formula  symmetry  case  method  remark  result  measured
Cd3HgS3Se  Pm  -  HSE06 hybrid DFT  -  enthalpy of formation -0.65 eV per atom  -
Fm-3m Al(100) on P-4m2 InGaAs2(100) [zincblende (110)], fit 3  -  -  r²SCAN+rVV10  this method failed a lab check: work of separation  work of separation per unit area 1.04 J/m^2  -
MgSc2Hf  P4/mmm  (110) surface, t_film = 9.0 Å  WC  -  D(E) averaged from about 0.2 eV below to about 0.2 eV above E_F 1.240 states/eV per atom  -
Y3PdIn3Ge2  P-62m  -  r2SCAN meta-GGA  -  R(450 nm) 56 %; R(550 nm) 48 %; R(633 nm) 51 %; R(650 nm) 51 %  -
C18H28MnN6O2S2  P-1  -  r²SCAN+rVV10  -  electron effective mass m_n* (density of states) 4.2 m₀; effective conduction band density of states (300 K) 2.2e+20 per cm³; energy distance to the next-lowest conduction band with the same spin orientation 0.21 eV; spin splitting between the conduction band edges 0.25 eV; hole DOS effective mass 12 m₀; valence-band effective DOS at 300 K 1e+21 per cm³  -
Ni2NbSn  Fm-3m  -  r2SCAN meta-GGA  metallic, and in good metals electrons carry most of the heat  Pugh's ratio B/G 4.05; longitudinal sound velocity 5.17 km s⁻¹; transverse sound velocity 2.23 km s⁻¹; Debye-averaged speed of sound 2.52 km s⁻¹; T_Debye 307 K; κ_L,min 0.90 W/(m K)  Debye temperature = 208 K (calorimetric, low-temperature specific heat)
ordered Ti2Si0.5Sn0.5  C2/m  -  r2SCAN meta-GGA  -  D(E) averaged from about 0.2 eV below to about 0.2 eV above E_F 0.757 states/eV per atom; ħω_p (directional average) 2.979 eV; ⟨ρλ⟩ (orientational average) 17.23 10⁻¹⁶ Ω m²  -
ZrAuRh  I4mm  -  SevenNet-0 (machine-learned potential)  -  Voigt–Reuss–Hill shear modulus 20.24 GPa; Hill-averaged Young's modulus 58.18 GPa; C11 165.5 GPa; C12 157.8 GPa; C13 142.6 GPa; C33 177.0 GPa  -
Nb2Mo2AlC3  P6_3/mmc  -  r2SCAN meta-GGA  -  compression modulus 236 GPa  -
Ag2S  Cmcm  -  r²SCAN shifted to the HSE06 gap  -  calculated absorption edge offset above E_g 0.18 eV; absorption threshold for vertical transitions at α = 10 μm⁻¹ 2.82 eV; 589 nm absorption coefficient due to k-conserving transitions 0.00 per μm; photovoltaic efficiency limit of a 0.5 μm film from direct optical transitions 14.2 %  -
Na2Cu4S3  C2/m  point defect H_i, in the growth environment that most promotes this defect  r²SCAN with HSE06 band edges  -  formation energy for E_F in the middle of the band gap 1.42 eV  -
Na2HP3O9  P-1  -  r2SCAN meta-GGA  -  compression modulus 33 GPa  -
NdTeCl  P4/nmm  -  HSE06 hybrid DFT  -  relaxation-time-normalized electrical conductivity of the undoped crystal parallel to the a axis at 600 K 0.00044 ×10¹⁸ per Ω m s; relaxation-time-normalized electrical conductivity of the undoped crystal parallel to the a axis at 900 K 0.020 ×10¹⁸ per Ω m s; σ_cc/τ at zero doping and T = 600 K 0.00011 ×10¹⁸ per Ω m s; σ_cc/τ at zero doping and T = 900 K 0.0049 ×10¹⁸ per Ω m s  -
Sc3In3ZrSe8  R-3m  -  r²SCAN+rVV10  -  rms vibrational amplitude of scandium along a single axis at T = 298 K 0.098 Å; rms vibrational amplitude of indium along a single axis at T = 298 K 0.169 Å; rms vibrational amplitude of zirconium along a single axis at T = 298 K 0.096 Å; rms vibrational amplitude of selenium along a single axis at T = 298 K 0.097 Å  -
SrY5Zn6  Cmmm  -  r2SCAN meta-GGA  -  unscreened plasma frequency 3.40 eV; rms Fermi velocity ⟨v_F²⟩^(1/2) 3.73 ×10⁵ m/s; product of resistivity and mean free path 16.9 ×10⁻¹⁶ Ω m²; lowest plasma frequency ω_p 2.90 eV; maximum Drude plasma frequency 3.67 eV; product of bulk resistivity and mean free path (ρ_0λ) along the optimal axis 14.5 ×10⁻¹⁶ Ω m²  -
cubic Mg2Sn  -  point defect Mg_i, in the growth environment that most promotes this defect  r²SCAN with HSE06 band edges  further charges may be stable  charge-state +2 formation energy (E_F at the VB maximum) 0.73 eV; charge-state +1 formation energy (E_F at the VB maximum) 0.90 eV; charge-state 0 formation energy (E_F at the VB maximum) 1.09 eV  -
α-Sr3(PO4)2  R-3m  -  r²SCAN+D3  -  rigidity modulus μ of the isotropic aggregate 53.2 GPa; Young's modulus of a randomly oriented polycrystal 136 GPa; ν (polycrystalline) 0.276; C11 167 GPa; C12 66.9 GPa; C13 58.1 GPa  -
Ba2AuIn  P2_1/m  -  r2SCAN meta-GGA  -  5d-projected local density of states at the Fermi level per eV per barium atom 0.37; 5d-projected local density of states at the Fermi level per eV per gold atom 0.026; 5s-projected local density of states at the Fermi level per eV per indium atom 0.020; 5p-projected local density of states at the Fermi level per eV per indium atom 0.37  -
1T-PdSe2  P-3m1  sheet, 3 layers  r²SCAN+D3(BJ)  -  cleavage energy 0.69 J/m^2  -
Zr7S12  P-1  -  r2SCAN meta-GGA  -  C11 140 GPa; C12 36.4 GPa; C13 26.9 GPa; C22 140 GPa; C23 30.6 GPa; C33 72.1 GPa  -
Au(H5O2)(NO3)4·H2O  C2/c  -  r²SCAN+rVV10  -  hull distance 0.0 meV atom⁻¹; crystal binding energy relative to isolated atoms 3.64 eV per atom; calculated density 3.10 g/cc; spin-orbit-corrected formation energy per atom -0.598 eV per atom  AuH(NO3)4(H2O)3 (triclinic): density = 2.84 g/cm³
ZrWN2  P-6  (0001) in-plane biaxial strain of -3%  LAK  -  D(E) averaged from about 0.4 eV below to about 0.4 eV above E_F 0.144 states/eV per atom  -
Ce3NbO4S3  Pbam  -  r2SCAN meta-GGA  -  net spin moment 0.27 μB/atom  -
Al2Se3  Cc  self-trapped hole (STH)  r²SCAN+rVV10  -  polaron binding energy 0.07 eV; E_t − E_v 0.41 eV; distortion energy E_dist 0.34 eV  -